When BaSrMgTeO6 in F-43m is calculated with r²SCAN, the single-axis rms displacement u_rms (Ba, 298 K) is 0.067 angstrom, the single-axis rms displacement u_rms (Sr, 298 K) is 0.093 angstrom, the single-axis rms displacement u_rms (Mg, 298 K) is 0.071 angstrom, the single-axis rms displacement u_rms (Te, 298 K) is 0.051 angstrom and the single-axis rms displacement u_rms (O, 298 K) is 0.095 angstrom.

We ran BLYP on Ca2Cd3Cu2 in C2/m (+1.6% biaxial strain in the (001) plane, other dimensions held) and found that its near-Fermi-level density of states (DOS, window half-width ≈ 0.2 eV) is 0.470 states/eV per atom.

We ran r2SCAN shifted to the HSE06 gap on KVO2(SO4)·3H2O in P2_1, monoclinic and found that its direct absorption edge (α = 1 μm⁻¹) is 4.75 eV, its theoretical E_onset − Eg is 0.07 eV, its direct absorption edge (α = 10 μm⁻¹) is 4.98 eV, its direct absorption coefficient at 589 nm is 0.00 per μm and its ideal solar cell efficiency η (thickness L = 0.5 μm, direct absorption) is 0.0 %.

We ran GGA-PBEsol on neutral v_{La} in BaLaAl2O6 in Fm-3m, cubic (40-atom cell) and found that its near-Fermi-level density of states (DOS, window half-width ≈ 0.4 eV) is 0.746 states/eV per atom.

We ran r2SCAN+rVV10 on Pb3As2Te6 in R-3m, rhombohedral and found that its m* of holes parallel to the (001) plane is 0.17 mₑ and its hole effective mass along the c axis is 0.43 mₑ.

When Zr4SnC2 in Cmcm is calculated with r²SCAN, the Zr–C nearest-neighbor distance is 2.30 angstrom and the Zr–Sn nearest-neighbor distance is 2.87 angstrom.

When Rb2CoI4 in P2_1/m, monoclinic is calculated with r2SCAN+U+rVV10, the elastic stiffness C11 is 18.8 GPa, the elastic stiffness C12 is 5.4 GPa, the elastic stiffness C13 is 9.4 GPa, the elastic stiffness C22 is 21.2 GPa, the elastic stiffness C23 is 6.6 GPa and the elastic stiffness C33 is 23.6 GPa.

When Ca3Ga4 in Immm, orthorhombic is calculated with r²SCAN, the reflectance at a wavelength of 450 nm is 43 %, the reflectance at a wavelength of 550 nm is 54 %, the reflectance at a wavelength of 633 nm is 53 % and the reflectance at a wavelength of 650 nm is 52 %.

When ordered Pb2ZnSe2.5Te0.5 in P-3m1, trigonal (on the lattice of Pb4Cd2Se5Te) is calculated with HSE12, the theoretical band gap Eg is 0.48 eV.

When K5AuF8 in I-4, tetragonal is calculated with r²SCAN, the hole effective mass along the c axis is 38 mₑ.

When hexagonal Ti5Si3(0001) deposited on orthorhombic AgCu2PS4(010) is calculated with r2SCAN+rVV10 (remark: this method failed a lab check: work of separation), the ideal work of separation is 3.08 J m-2.

We ran GGA-PBEsol on a (110) slab of La4SbSe2S in Imma, orthorhombic (12.2 Å film) and found that its surface energy is 0.56 J m-2.

When ScAuZn in P-6m2, hexagonal is calculated with r²SCAN, the interband imaginary permittivity ε″ at 3 eV is 7.8 and the interband imaginary permittivity ε″ at 5 eV is 8.2.

When La2FeAgC in P4/mmm is calculated with r²SCAN, the ħω_p is 2.28 eV, the root-mean-square Fermi velocity is 2.77 ×10⁵ m/s, the ρ0λ product is 29.7 ×10⁻¹⁶ Ω m², the minimum unscreened plasma frequency is 2.26 eV, the maximum Drude plasma frequency is 2.31 eV and the electrical resistivity times electron mean free path (ρ·λ) for transport along the best axis is 28.1 ×10⁻¹⁶ Ω m².

We ran r²SCAN on MnIrPd6 in Fm-3m, cubic and found that its volume dependence of the magnetic moment, ∂ln m/∂ln V is 0.40 and its bulk modulus (K) is 195 GPa.

When aurous iodide in P4_2/ncm, tetragonal is calculated with r2SCAN+rVV10 (remark: without LO-TO splitting), the ω_max(Γ) is 200 1/cm.

We ran r2SCAN+rVV10 shifted to the HSE06 gap on Cs2CuBr7 in I4/mmm, tetragonal and found that its real part of the refractive index at 589 nm with the electric field perpendicular to c is 0.96 and its refractive index along the c axis at 589 nm is 2.98.

We ran r2SCAN+rVV10 on ordered KSe0.5S1.5 in P2_1/c, monoclinic and found that its cell volume per atom is 30.6 Å3/atom.

When VAlGe in Fdd2, orthorhombic is calculated with r²SCAN, the volume dependence of the magnetic moment, ∂ln m/∂ln V is 7.38 and the bulk modulus (K) is 116 GPa.

When MgZrN2 in Pnma, orthorhombic is calculated with r²SCAN, the elastic shear modulus is 75.3 GPa, the Young's modulus is 195 GPa, the Poisson's ratio ν is 0.30, the crystallographic density Dx is 4.49 g/cm³, the bulk modulus (K) is 159 GPa and the elastic anisotropy (universal index) is 2.1.

We ran r²SCAN on Cu3O2(BO3) in P21/c and found that its elastic stiffness C46 is 15.5 GPa.

We ran GGA-PBEsol on a (01-12) slab of Nb6Cr7 in R-3m, rhombohedral (no spin) and found that its surface energy is 3.16 J m-2.

When Cu5Ge in R32, rhombohedral (+0.75% uniaxial strain along [11-20]) is calculated with r²SCAN, the mean lateral strain ε_lat is -0.269 %.

We ran HSE on tetradymite (Bi2Te2S) in R-3m (+1.12% shear strain between [1-100] and [0001]) and found that its theoretical minimum direct band gap is 0.743 eV. Measurements on unstrained Bi2Te2S (R-3m) find a band gap of 0.22 eV (polycrystal, from the Seebeck coefficient against temperature).

We ran r²SCAN on Li4Ce3YSe8 in R-3m, rhombohedral and found that its saturation magnetisation μ_0M_s is 0.088 T.

We ran r2SCAN+rVV10 on Si6Se in Cmcm, orthorhombic and found that its crystallographic density Dx is 2.77 g/cm³, its E_compound − E_competing phases is 33 meV/atom and its cohesive energy Ec is 4.59 eV atom⁻¹.

When tetragonal SnO(001)/monoclinic Bi2In4S9(001) is calculated with r2SCAN+rVV10 with HSE06 band edges, the valence band step from Bi2In4S9 to SnO is 1.15 eV and the conduction band step from Bi2In4S9 to SnO is -0.914 eV.

We ran r²SCAN on Sc5ZnIn3 in P6_3/mcm, hexagonal and found that its elastic stiffness C11 is 156 GPa, its elastic stiffness C12 is 42.9 GPa, its elastic stiffness C13 is 36.4 GPa, its elastic stiffness C33 is 116 GPa and its elastic stiffness C44 is 43.1 GPa.

We ran HSE on Ba2YPuO6 in C2/m, monoclinic and found that its theoretical band gap Eg is 3.11 eV.

When holes in h-boron nitride in P6_3/mmc, hexagonal is calculated with r2SCAN + SOC, the S (300 K, doping 1e+18 cm⁻³) is 710 uV/K, the S (300 K, doping 1e+19 cm⁻³) is 512 uV/K, the S (300 K, doping 1e+20 cm⁻³) is 314 uV/K and the S (300 K, doping 1e+21 cm⁻³) is 118 uV/K.

We ran GFN1-xTB (tight binding) on Ge6Si3C in R3m (+2.4% biaxial strain in the (0001) plane) and found that its near-Fermi-level density of states (DOS, window half-width ≈ 0.2 eV) is 0.100 states/eV per atom.

When LaCuTe2 in P21/c is calculated with r2SCAN+rVV10, the Cu–Te nearest-neighbor distance is 2.63 angstrom and the La–Te nearest-neighbor distance is 3.17 angstrom.